Simulation summary

* Ga6AlP3Bi4 (space group No. 160): LDA near-Fermi-level density of states (DOS, window half-width ≈ 0.4 eV) 0.109 states/eV per atom
* NaCa2IO6 (space group P21/c), (011) surface: DD-RSH-CAM, as a correction to r²SCAN+rVV10 surface IP (DD-RSH-CAM) 7.37 eV, surface electron affinity (EA) from the DD-RSH-CAM hybrid functional 0.13 eV
* Ti3Ta2N4 (space group No. 164): r2SCAN net magnetic moment μ 0.0 μB per atom
* Nb2CuAl3 (space group No. 166): HSE06 lowest q = 0 optical phonon frequency ν_opt (minus sign if imaginary) 135.2 cm-1
* CrSi2 (space group No. 123): r2SCAN (remark: not the ground state) longitudinal wave speed c_L in a polycrystal 8.396 km s⁻¹, transverse wave speed c_T in a polycrystalline solid 5.045 km s⁻¹, Debye temperature from elastic constants 696.6 K; vs observed: CrSi2 (P6222): Debye temperature = 793 K (single crystal, from elastic constants, from the single-crystal elastic constants of Nakamura)
* Sc2HfP (space group Cmcm): r2SCAN Sc 3d projected DOS at the Fermi level (states/eV per Sc atom) 0.72, Hf 5d projected DOS at the Fermi level (states/eV per Hf atom) 0.79, P 3p projected DOS at the Fermi level (states/eV per P atom) 0.080
* Cd3SiP2S2 (space group No. 115): r2SCAN shear modulus G 25 GPa, elastic modulus (E) 67 GPa
* Fe2(TeO3)Cl2 (space group P21/m): r²SCAN+U+rVV10 average Bader volume per Fe atom 10.1 Å³, average Bader volume per O atom 13.3 Å³, average Bader volume per Te atom 19.7 Å³, average Bader volume per Cl atom 27.7 Å³
* VP5O15 (space group No. 11): r²SCAN+rVV10 enthalpy of formation -2.2 eV/atom
* SrPd4SnAs2 (space group P4/mmm): r2SCAN n(Pd 4d) per atom summed over filled states 9.3, Pd 4d-band center vs. E_F (occupied states) -3.20 eV, n(Sn 5s) per atom summed over filled states 1.4, Sn 5s-band center vs. E_F (occupied states) -7.98 eV, n(Sn 5p) per atom summed over filled states 2.6, Sn 5p-band center vs. E_F (occupied states) -3.65 eV
* Ba2Ni2Ge2N (space group No. 12): r2SCAN (remark: metallic, and in good metals electrons carry most of the heat) ratio of bulk modulus to shear modulus 2.35, longitudinal sound velocity 3.81 km s⁻¹, shear-wave speed c_s 1.98 km s⁻¹, mean sound velocity v_m 2.22 km s⁻¹, Debye characteristic temperature 237 K, κ_min 0.56 W/(m K)
* ZnGa4 (space group No. 69): r2SCAN plasma energy 11.63 eV, root mean square (RMS) electron velocity on the Fermi surface 15.7 ×10⁵ m/s, figure of merit ρ_0λ 5.98 ×10⁻¹⁶ Ω m², lowest free-carrier plasma energy 11.02 eV, ħω_p (max) 12.57 eV, ρ_0λ along the best axis 5.10 ×10⁻¹⁶ Ω m²